Calculated properties

[r²SCAN] tetragonal tungsten disilicide: mean linear thermal expansion at 300 K = 6.4 ppm/K, mean linear thermal expansion from 300 to 1000 K = 7.2 ppm/K, fully quasi harmonic thermal expansion at 300 K = 6.6 ppm/K, mean Gruneisen parameter at 300 K = 1.67, thermal pressure at 300 K = 4.4 MPa/K, zero point swelling = 0.45 % of volume; vs expt.: linear thermal expansion coefficient = 8.28 10⁻⁶/K (C11b)
[r²SCAN] Sc4Co7Ge6 (Im-3m): mean linear thermal expansion at 300 K = 11.5 ppm/K, mean linear thermal expansion from 300 to 1000 K = 12.3 ppm/K, fully quasi harmonic thermal expansion at 300 K = 12.2 ppm/K, electrons part of thermal expansion = 0.1 ppm/K, mean Gruneisen parameter at 300 K = 1.72, thermal pressure at 300 K = 4.7 MPa/K
[r2SCAN+rVV10] hexagonal gallium telluride (P63/mmc): mean linear thermal expansion at 300 K = 10.5 ppm/K, mean linear thermal expansion from 300 to 1000 K = 10.8 ppm/K, mean Gruneisen parameter at 300 K = 0.54, thermal pressure at 300 K = 0.70 MPa/K, zero point swelling = 0.29 % of volume, volume at 300 K = 30.74 Å³/atom; vs expt.: GaTe (C2/m): volume = 29.94 Å³/atom (diffraction)
[r²SCAN] YScO3 (Pnma): mean linear thermal expansion at 300 K = 7.3 ppm/K, mean linear thermal expansion from 300 to 1000 K = 8.6 ppm/K, fully quasi harmonic thermal expansion at 300 K = 7.6 ppm/K, mean Gruneisen parameter at 300 K = 1.42, thermal pressure at 300 K = 3.8 MPa/K, zero point swelling = 0.68 % of volume
[r2SCAN+rVV10] In3GaSb4 (P-43m): mean linear thermal expansion at 300 K = 5.8 ppm/K, mean linear thermal expansion from 300 to 1000 K = 6.1 ppm/K, fully quasi harmonic thermal expansion at 300 K = 6.0 ppm/K, mean Gruneisen parameter at 300 K = 0.68, thermal pressure at 300 K = 0.82 MPa/K, zero point swelling = 0.27 % of volume
[r²SCAN] ferroelectric lithium niobate: mean linear thermal expansion at 300 K = 13.4 ppm/K, mean linear thermal expansion from 300 to 1000 K = 15.3 ppm/K, fully quasi harmonic thermal expansion at 300 K = 14.4 ppm/K, mean Gruneisen parameter at 300 K = 1.50, thermal pressure at 300 K = 4.4 MPa/K, zero point swelling = 1.10 % of volume; vs expt.: linear thermal expansion coefficient = 10 10⁻⁶/K (273 to 673 K, mean linear coefficient)
[r²SCAN] Hf2Ge (I4/mcm): mean linear thermal expansion at 300 K = 7.6 ppm/K, mean linear thermal expansion from 300 to 1000 K = 7.9 ppm/K, fully quasi harmonic thermal expansion at 300 K = 7.9 ppm/K, mean Gruneisen parameter at 300 K = 1.53, thermal pressure at 300 K = 3.2 MPa/K, zero point swelling = 0.26 % of volume
[r²SCAN] perovskite lanthanum indate: mean linear thermal expansion at 300 K = 7.8 ppm/K, mean linear thermal expansion from 300 to 1000 K = 8.9 ppm/K, fully quasi harmonic thermal expansion at 300 K = 8.1 ppm/K, mean Gruneisen parameter at 300 K = 1.47, thermal pressure at 300 K = 3.6 MPa/K, zero point swelling = 0.60 % of volume; vs expt.: linear thermal expansion coefficient = 8.4 10⁻⁶/K (polycrystal, 300 to 1100 K, quartz dilatometer)
[r²SCAN] Bi2(SeO3)2(SeO4) (C2/c): mean linear thermal expansion at 300 K = 12.6 ppm/K, mean linear thermal expansion from 300 to 1000 K = 13.5 ppm/K, fully quasi harmonic thermal expansion at 300 K = 13.7 ppm/K, mean Gruneisen parameter at 300 K = 0.57, thermal pressure at 300 K = 1.2 MPa/K, zero point swelling = 0.58 % of volume
[r²SCAN] rutile tin dioxide: mean linear thermal expansion at 300 K = 3.5 ppm/K, mean linear thermal expansion from 300 to 1000 K = 4.8 ppm/K, fully quasi harmonic thermal expansion at 300 K = 3.5 ppm/K, mean Gruneisen parameter at 300 K = 0.81, thermal pressure at 300 K = 2.1 MPa/K, zero point swelling = 0.60 % of volume; vs expt.: linear thermal expansion coefficient = 3.4 10⁻⁶/K (300 K, average over axes), Grüneisen parameter = 0.892 (rutile, 298 K, thermodynamic, from measured expansion, bulk modulus and heat capacity)
[r²SCAN] calcium stannate (Pnma): mean linear thermal expansion at 300 K = 8.0 ppm/K, mean linear thermal expansion from 300 to 1000 K = 9.5 ppm/K, fully quasi harmonic thermal expansion at 300 K = 8.3 ppm/K, mean Gruneisen parameter at 300 K = 1.47, thermal pressure at 300 K = 3.9 MPa/K, zero point swelling = 0.75 % of volume
[r²SCAN] TaFeSi (Pnma): mean linear thermal expansion at 300 K = 6.9 ppm/K, mean linear thermal expansion from 300 to 1000 K = 7.5 ppm/K, fully quasi harmonic thermal expansion at 300 K = 7.1 ppm/K, electrons part of thermal expansion = -0.1 ppm/K, mean Gruneisen parameter at 300 K = 1.49, thermal pressure at 300 K = 4.0 MPa/K